Within r²SCAN with HSE06 band edges, a H self-interstitial (Hᵢ) in alpha-KHF₂ (I4/mcm) (at the allowed chemical potentials that minimize its formation energy) is found to have a formation energy E_f of the defect with charge +1 for a Fermi level at the top of the valence band of -3.52 eV, a formation energy E_f of the defect with charge 0 for a Fermi level at the top of the valence band of 3.36 eV and a formation energy E_f of the defect with charge -1 for a Fermi level at the top of the valence band of 8.58 eV. ScZr₃Sb₂ (I4mm) was studied in r²SCAN, where its Vzz(Sc) equals -2.92 ×10²¹ V/m², its asymmetry parameter of the electric field gradient at Sc equals 0.00, its unsigned quadrupole coupling constant (QCC) of Sc equals 15.6 MHz and its highest nuclear quadrupole resonance frequency of scandium equals 3.33 MHz. Within r²SCAN, Sr₂Ag(PO₄)₂ (C2/m) is found to have a Pugh ratio (K/G) of 2.74, a compressional wave velocity of 5.03 km s⁻¹, a transverse elastic wave velocity vt of 2.49 km s⁻¹, an average sound velocity of 2.80 km s⁻¹, a Debye characteristic temperature of 339 K and a κ_min of 0.92 W m-1 K-1. NaSnP (P6₃mc) (for T = 300 K) was studied in r²SCAN+rVV10, where its median speed of heat-carrying phonons along the lowest-κ direction equals 1.3 km s⁻¹ and its median lifetime of phonons carrying heat along the worst-conducting direction equals 13 ps. C₂₀H₁₈O₈ (P-1) was studied in r²SCAN+rVV10, where its H–O nearest-neighbor distance equals 1.01 Å, its C–H nearest-neighbor distance equals 1.08 Å and its C–O nearest-neighbor distance equals 1.23 Å. Within r²SCAN with HSE06 band edges, Co on Mg's site in Ba3MgNb2O9 (P-3m1) (in the growth that favours it most) (remark: further charges may be stable) is found to have a formation energy E_f of the defect with charge +3 for a Fermi level at the top of the valence band of -4.41 eV, a formation energy E_f of the defect with charge +2 for a Fermi level at the top of the valence band of -3.24 eV, a formation energy E_f of the defect with charge +1 for a Fermi level at the top of the valence band of -1.94 eV and a formation energy E_f of the defect with charge -1 for a Fermi level at the top of the valence band of 3.53 eV. Within LDA, Nb₂Ni (I4/mcm) (+2.4% biaxial (100) strain at constant perpendicular cell length) is found to have a DOS within ~0.2 eV of EF of 1.257 states/eV per atom. RbCrSnSe4 (P1) was studied in r²SCAN, where its volume equals 29.6 Å³ per atom. Within HSE06, MnSn₂Te₄ (C2/m) is found to have a theoretical energy band gap of 0.00 eV. LiMoS₂ (P-1) was studied in r²SCAN, where its energy above the convex hull equals 12 meV/atom, its cohesive energy (E_coh) equals 4.42 eV per atom and its theoretical density equals 4.50 g/cc. As measured, CO2 (Pa-3) has a volume of 14.82 Å³/atom (150 K, diffraction). CO₂-V (compare: structure) was studied in LDA, where its LDA equilibrium volume equals 7.35 Å³ per atom and its LDA-calculated formation enthalpy ΔHf at 0 K equals -1.285 eV per atom. Within r²SCAN, Cu₂ZnGeSe₂S₂ (Pmn2₁) is found to have a theoretical density of 5.03 g/cc, a signed distance to the hull of all other phases (positive above) of 7 meV/atom and a cohesive energy (E_coh) of 3.50 eV per atom. Within r²SCAN+U+rVV10, CsCrCl₃ (C2/c) is found to have an electron density-of-states effective mass of 10 m_e, a 300 K effective density of conduction-band states NC of 7.9e+20 cm^-3, a ΔE to next CB (same spin) of 0.00 eV, an effective mass of holes of 28 m_e, a m*_DOS,h of 19 m_e and a valence-band effective DOS at room temperature of 2e+21 cm^-3. InGa₃Sb₂As₂ (Amm2) was studied in HSE06, where its vt (polycrystal) equals 2.538 km s⁻¹ and its Debye temperature derived from elastic moduli equals 278.5 K. Within PBEsol, a neutral vacancy on the Ta sublattice (V_Ta) (6-fold site) in Ta₂WCN₂ (P1) (36-atom supercell) is found to have a DOS within ~0.4 eV of EF of 0.210 states/eV per atom. When Cu2As (P4/nmm) is measured, the volume is 14.21 Å³/atom (diffraction). Cu2As (Immm) was studied in PBEsol, where its volume equals 14.2 Å³ per atom. Ba₂NpPuO₆ (C2/m) was studied in r²SCAN+U, where its max. atomic-sphere spin moment ms equals 3.57 μB. ordered In₀.₈₇₅Al₀.₁₂₅Sb (F-43m) was studied in r²SCAN+rVV10, where its average phonon frequency of the In atoms equals 115 cm-1, its average phonon frequency of the Al atoms equals 257 cm-1 and its average phonon frequency of the Sb atoms equals 122 cm-1. BaCaMgAs2 (Cmc21) was studied in r²SCAN+rVV10, where its F_vib including zero-point energy at 50 K equals 28 meV/atom, its F_vib including zero-point energy at 100 K equals 23 meV/atom, its F_vib including zero-point energy at 200 K equals 2 meV/atom, its F_vib including zero-point energy at 298 K equals -30 meV/atom, its F_vib including zero-point energy at 600 K equals -173 meV/atom and its F_vib including zero-point energy at 1000 K equals -422 meV/atom. Ti₂V₄Au₃C₃ (C2/c) was studied in r²SCAN, where its N_3d(EF) of Ti in states/(eV·Ti atom) equals 0.79, its N_3d(EF) of V in states/(eV·V atom) equals 1.16, its N_5d(EF) of Au in states/(eV·Au atom) equals 0.11 and its N_2p(EF) of C in states/(eV·C atom) equals 0.046. Within r²SCAN, ScTiP (P4/nmm) is found to have a number of electrons in occupied 3d states per Sc atom of 2.0, a normalized first moment of the occupied Sc 3d projected density of states about EF of -2.02 eV, a number of electrons in occupied 3d states per Ti atom of 3.1, a normalized first moment of the occupied Ti 3d projected density of states about EF of -1.59 eV, a number of electrons in occupied 3p states per P atom of 4.0 and a normalized first moment of the occupied P 3p projected density of states about EF of -3.99 eV. Within PBEsol, InGa₃Al₂N₆ (Pmm2) is found to have a lowest q = 0 optical phonon frequency ν_opt (minus sign if imaginary) of 93.79 cm-1, a relative permittivity εr (electronic contribution, averaged over directions) of 5.843, an average κL at room temperature of 60.27 W m-1 K-1, an average κL at room temperature (isotopically pure) of 62.75 W m-1 K-1 and a long-wavelength refractive index n∞ averaged over polarisation directions of 2.417. Within r²SCAN, CaIrO₃F (Pca2₁) is found to have a formation energy of -2.09 eV per atom. LaYFe₂Ge₄ (Pm) was studied in r²SCAN, where its elastic tensor component C11 equals 161 GPa, its elastic tensor component C12 equals 54.6 GPa, its elastic tensor component C13 equals 50.9 GPa, its elastic tensor component C22 equals 138 GPa, its elastic tensor component C23 equals 65.1 GPa and its elastic tensor component C33 equals 156 GPa.